Calculated properties

compound & space group & case & observed & method & calculated energy band gap [eV] \\
\hline
LaNi & P63/mmc, #194 & - & LaNi (Cmcm): band gap 0 eV (a metal, no gap) & r2SCAN & 0.00 \\
Sc6Bi5Sb & C2/m & - & - & HSE06 & 0.00 \\
Tl2BaMoBr8 & P2/m, #10 & - & - & HSE06 & 0.00 \\
C23H25NO4 & P-1, #2 & - & - & non-SCC DFTB+LJ (tight binding) & 2.32 \\
Cs5P5Se12 & P-4, #81 & geometry from r2SCAN plus rVV10 nonlocal correlation & optical gap 2.17 eV (approximate, absorption edge) & HSE06 with spin-orbit coupling & 2.20 \\
Cs4CrSe4 & I-42m, #121 & lattice fixed to that of Cs4CrTe4 & - & optB88-vdW & 0.63 \\
Nb9WO25 & P4/n, #85 & - & - & HSE06 & 0.12 \\
LiFeS2 & R3m & - & - & r²SCANh & 1.75 \\
Pd6AsS & Pmc21 & - & - & HSE06 & 0.00 \\
CdGa4P4S & R3m, #160 & - & - & HSE06 & 2.38 \\
Bi3SbV4O16 & P2, #3 & -0.8% (100) biaxial strain & - & revM06 & 4.85 \\
Hf2NbAl & Cmcm & -3% uniaxial strain along [001], other dimensions held & - & TASK & 0.00 \\
RuNi2Cu2 & R-3m, #166 & (10-11) slab, slab thickness = 8.8 Å & - & TM & 0.00 \\
In2Ga3BP6 & Pmm2, #25 & - & - & HSE06 & 1.10 \\
CaGeO2(OH)2 & Cc & - & - & HSE06 & 5.82 \\
MgAl2GeN4 & I-42m, #121 & - & - & an optimally tuned hybrid with spin-orbit coupling & 5.32 \\
La5AgPb3 & P63/mcm, #193 & - & - & r2SCAN & 0.00 \\
Tl2SnAs2Se6 & P-3, #147 & - & band gap 1.08 eV (powder, diffuse reflectance) & HSE06 & 1.13 \\
OsTlOCl4 & C2/m, #12 & +2% (100) biaxial strain & - & HISS & 0.00 \\
barium hexafluorotitanate & R-3m, #166 & - & - & r²SCAN+SOC & 5.05 \\
Hg2Zn3S2Te3 & Imm2, #44 & - & - & TASK & 0.75 \\
Ga2Sn2Bi & I4/mmm, #139 & (100) slab, slab thickness = 7.7 Å & - & PBEsol & 0.00 \\
rhombohedral KNbO3 & R3m & +2.25% shear strain between [11-20] and [1-100] & - & DSH & 4.82 \\
ferric selenite & P63/m, #176 & - & - & HSEsol & 3.65 \\